Calculated properties

Al2LaGe2 (No. 164)
functional: GGA-PBE
V/N: 23 Å³/atom
measured: volume 22.43 Å³/atom (diffraction)

vacancy-ordered double perovskite rubidium hexaiodoplatinate
functional: HSEsol
V/N: 39 Å³/atom
measured: volume 39.20 Å³/atom (diffraction)

In3AlF6 (Immm)
functional: r²SCAN
V/N: 18 Å³/atom

HfTaSi (Ima2)
functional: GGA-PBE
V/N: 17 Å³/atom

Mo3Ta (No. 123)
functional: PET-OMAD-S (machine-learned potential)
V/N: 16 Å³/atom

BaZnO2 (P3121)
functional: r²SCAN
V/N: 17 Å³/atom
measured: volume 16.84 Å³/atom (diffraction)

MoWGeSi (No. 156)
functional: PBE+SOC
V/N: 16 Å³/atom

NiKP3O9 (No. 146)
functional: GGA-PBE
V/N: 15 Å³/atom
measured: volume 14.58 Å³/atom (diffraction)